VCrMnGa [F-43m, No. 216] by r2SCAN → interband ε<sub>2</sub> at 0.5 eV 40, interband ε<sub>2</sub> at 0.75 eV 28, interband ε<sub>2</sub> at 1 eV 23, interband ε<sub>2</sub> at 1.25 eV 32, interband ε<sub>2</sub> at 1.5 eV 28, interband ε<sub>2</sub> at 2 eV 19
AgCuCdSiTe4 [I-4] by r²SCAN+rVV10 → root-mean-square displacement of silicon along the c axis at 298 K 0.107 Å, u<sub>rms</sub>,⊥c(Si, 298 K) 0.109 Å, root-mean-square displacement of tellurium along the c axis at 298 K 0.121 Å, u<sub>rms</sub>,⊥c(Te, 298 K) 0.121 Å
MgZn2N2 [P-3m1], Li on Mg's site by HSE06 → (0/-1) level relative to the valence band maximum 0.01 eV, (0/-1) level's depth below the conduction band minimum 1.44 eV
BaSrCaH<sub>4</sub>Cl<sub>2</sub> [I4mm, No. 107] by an estimate of Ce³⁺'s light (r²SCAN+U ΔSCF and a learned potential's force constants) → estimated Stokes shift of the Ce³⁺ emission 0.45 eV, estimated FWHM of each of the two Ce³⁺ emission bands at 300 K 362 meV
TlSrTiBr<sub>6</sub> [Cc, No. 9] by r²SCAN+U+rVV10 → calculated E<sub>gap</sub> 1.7 eV
ZnInGaO<sub>4</sub> [R3m, No. 160], As dopant on an In site by r²SCAN with HSE06 band edges → unpaired electron count at charge +2 0.00, unpaired electron count at charge +1 1, unpaired electron count at charge 0 0.00
HfTeO<sub>5</sub> [C2/c, No. 15] by r2SCAN → Fröhlich coupling constant α for electrons 1.98, polaron binding energy for electrons 145 meV, electron polaron mass 0.84 m_e, Fröhlich coupling constant α for holes 3.74, polaronic binding energy of a hole 282 meV, polaron effective mass m<sub>p</sub>* (holes) 5.1 m_e
La<sub>5</sub>Sb<sub>4</sub>S [Immm, No. 71] by r²SCAN+rVV10 → EFG tensor eigenvalue V<sub>zz</sub> for S -1.31 ×10²¹ V/m², η<sub>Q</sub>(S) 0.32, size of the S NMR quadrupolar coupling C<sub>Q</sub> 2.20 MHz, position of the highest-frequency peak in the sulfur NQR spectrum 1.12 MHz
glassy Nb<sub>2</sub>O<sub>5</sub>/Ta<sub>2</sub>O<sub>5</sub>-doped TiO<sub>2</sub> (11.5 mol% Nb<sub>2</sub>O<sub>5</sub> and 3.4 mol% Ta<sub>2</sub>O<sub>5</sub>) by r²SCAN+rVV10 (remark: a learned potential made the glass) → κ<sub>min</sub> (Cahill-Pohl, 300 K) 1.1 W/(m K), Cahill minimum lattice thermal conductivity κ<sub>min</sub> at high temperature 1.3 W/(m K), longitudinal sound velocity 5.95 km s⁻¹, transverse sound velocity 3.21 km s⁻¹
Ni<sub>3</sub>AgZn<sub>4</sub> [R-3m, No. 166] by r2SCAN → calculated E<sub>gap</sub> 0.0 eV
ScMgAg<sub>4</sub> [Cmmm, No. 65] by r2SCAN → size of the Mg NMR quadrupolar coupling C<sub>Q</sub> 2.99 MHz, position of the highest-frequency peak in the magnesium NQR spectrum 0.881 MHz
Ag<sub>8</sub>InGa<sub>2</sub> [C2/m, No. 12] by r2SCAN → g(E<sub>F</sub>) 0.27 per eV per atom
Fr<sub>4</sub>Rb<sub>3</sub>F<sub>8</sub> [C2/m, No. 12] by r2SCAN → average Bader charge of Fr 0.95 e, average Bader charge of Rb 0.90 e, average Bader charge of F -0.81 e
rock-salt SrTe [Fm-3m, No. 225], Te monovacancy, Δμ at the growth limit of lowest defect ΔH<sub>f</sub> by r²SCAN+rVV10 with HSE06 band edges (remark: further charges may be stable) → formation energy in the +2 charge state with the Fermi level at the valence band maximum -2.47 eV, formation energy in the +1 charge state with the Fermi level at the valence band maximum -1.46 eV, formation energy in the 0 charge state with the Fermi level at the valence band maximum 0.59 eV
BaYCuTe<sub>3</sub> [Cmcm, No. 63] by r²SCAN+rVV10 → EFG tensor eigenvalue V<sub>zz</sub> for Cu -0.60 ×10²¹ V/m², η<sub>Q</sub>(Cu) 0.89, size of the Cu NMR quadrupolar coupling C<sub>Q</sub> 3.21 MHz, position of the highest-frequency peak in the copper NQR spectrum 1.81 MHz
Zn<sub>7</sub>GaAl<sub>4</sub> [P-3m1, No. 164] by r2SCAN → g(E<sub>F</sub>) 0.28 per eV per atom